Calculated properties

compound; symmetry; case; functional; surface electron affinity χ [eV]; experiment
SiC (silicon carbide); No. 186; (10-12) facet, top layer C (out of Si2C), then Si, C (out of SiC), Si, C (out of SiC2), C (out of SiC), a half-occupied layer of Si, Si, SiC, Si, 2 C, C (out of SiC), Si2C, Si, Si, C, 2 C, SiC, 2 Si, Si and C, from the bulk band edges; DFT (r2SCAN); 3.8; SiC (phase not stated): surface electron affinity = 4 eV
WS2 (tungsten disulfide); No. 187; (0001) facet, top layer S, then W, from the bulk band edges; r2SCAN+rVV10; 4.0; WS2 (R3m): surface electron affinity = 3.62 eV (film, 1 layer, inverse photoemission with UPS)